Simulation summary

Crystal  Symmetry  Case  Theory  Volume [Å³/atom]  experiment
TiScO  P4/nmm, tetragonal  -  OFR2  13.1  -
InSc2N  R-3m, rhombohedral  -  r²SCAN  17.1  -
triclinic WCuO4  P-1, triclinic  -  r²SCAN  11.1  volume = 11.02 Å³/atom (diffraction)
Pt2ZrSSe5  P3m1, trigonal  +2.25% uniaxial strain parallel to [0001]  rVV10  23.1  -
CrSb2  Pnn2, orthorhombic  -1% uniaxial strain parallel to [100]  GGA-PBEsol  21.9  unstrained CrSb2 (Pnnm): volume = 22.59 Å³/atom (diffraction)
Hg2Mg3S4Se  I-4m2  -  GGA-PBEsol  24.3  -
TiSeS  R3m, rhombohedral  NSP calculation  r2SCAN+rVV10  20.7  -
MgLaNi2P2  P-3m1  -1.5% biaxial strain in the (11-20) plane  DFT-LDA  14.9  -